At the PBEsol+DMFT level, Ir10NbZr [C2/m, no. 12] shows a linear specific heat coefficient γ of 19.82 mJ/(mol K²).
At the PBEsol+DMFT level, GaCoZr(10-10) surface [P-62m, no. 189] (7.9 Å thick) shows a linear specific heat coefficient γ of 10.407 mJ/(mol K²).
According to PBEsol+DMFT, Al2Ti6O [P-3m1, no. 164] has a linear specific heat coefficient γ of 24.849 mJ/(mol K²).
At the PBEsol+DMFT level, Fe3MnNb4 [Im-3m, no. 229] shows a linear specific heat coefficient γ of 67.400 mJ/(mol K²).
According to PBEsol+DMFT, Sn4Cu2Ni [C2/m, no. 12] (+1% [001] uniaxial strain) has a linear specific heat coefficient γ of 6.300 mJ/(mol K²).
According to PBEsol+DMFT, CoFe2Ir6Zr3 [C2/m, no. 12] has a linear specific heat coefficient γ of 94.37 mJ/(mol K²).
At the PBEsol+DMFT level, orthorhombic SnTi3(010) surface (10.4 Å thick) shows a linear specific heat coefficient γ of 19.732 mJ/(mol K²).
According to PBEsol+DMFT, Fe2YGe2 [I4/mmm, no. 139] (under biaxial strain of +1.5% in the (001) plane) has a linear specific heat coefficient γ of 17.540 mJ/(mol K²). In experiments on unstrained Fe2YGe2 (I4/mmm), the Sommerfeld coefficient is 100 mJ/(mol K²) (roughly).
At the PBEsol+DMFT level, PtVS3Se [P3m1, no. 156] shows a linear specific heat coefficient γ of 30.654 mJ/(mol K²).
At the PBEsol+DMFT level, Co2Lu2LaB2O3 [I4/mmm, no. 139] (constrained to the LaY2Co2B2O3 lattice) shows a linear specific heat coefficient γ of 6.82 mJ/(mol K²).
According to PBEsol+DMFT, CoGeSTe [Cm, no. 8] (constrained to the SnGeSTe lattice) has a linear specific heat coefficient γ of 41.72 mJ/(mol K²).
At the PBEsol+DMFT level, Ni5Zn [Cmmm, no. 65] (-1.5% [100] uniaxial strain) shows a linear specific heat coefficient γ of 62.88 mJ/(mol K²).
At the PBEsol+DMFT level, AlB2-type niobium diboride (NbB2) [P6/mmm, no. 191] ([1-100]–[11-20] shear strain: +6.75%) shows a linear specific heat coefficient γ of 2.583 mJ/(mol K²). Experiment gives NbB2 (P6/mmm) a Sommerfeld coefficient of 2.22 mJ/(mol K²) (roughly, below 10 K, by relaxation calorimetry, on a polycrystal).
According to PBEsol+DMFT, Pt2CuNi3 [C2/m, no. 12] has a linear specific heat coefficient γ of 70.44 mJ/(mol K²).
According to PBEsol+DMFT, Sn3Co6TiZr2 [Immm, no. 71] has a linear specific heat coefficient γ of 85.12 mJ/(mol K²).
At the PBEsol+DMFT level, Ru4NiPd3P4 [P-43m] shows a linear specific heat coefficient γ of 15.52 mJ/(mol K²).
At the PBEsol+DMFT level, titanium monoaluminide (TiAl) [Fd-3m, no. 227] shows a linear specific heat coefficient γ of 11.186 mJ/(mol K²).
At the PBEsol+DMFT level, CoFeSi [Pnma, no. 62] shows a linear specific heat coefficient γ of 27.666 mJ/(mol K²).
At the PBEsol+DMFT level, WTi2ZrN2 [Amm2, no. 38] shows a linear specific heat coefficient γ of 8.208 mJ/(mol K²).
At the PBEsol+DMFT level, MoOI4 [P1, no. 1] shows a linear specific heat coefficient γ of 6.132 mJ/(mol K²).
According to PBEsol+DMFT, CoRhCaP2 [I-4m2, no. 119] has a linear specific heat coefficient γ of 9.710 mJ/(mol K²).
At the PBEsol+DMFT level, a (0001)-oriented slab of Al3Ti4 (thickness: approx. 11 Å) shows a linear specific heat coefficient γ of 22.015 mJ/(mol K²).
At the PBEsol+DMFT level, a (10-10)-oriented slab of AlCu5 (~8 Å thick ({11-20} of the parent hexagonal lattice), outermost Cu replaced by Co) shows a linear specific heat coefficient γ of 122.88 mJ/(mol K²).
At the PBEsol+DMFT level, Al6Ag2CuCo6 [Fmmm, no. 69] shows a linear specific heat coefficient γ of 99.54 mJ/(mol K²).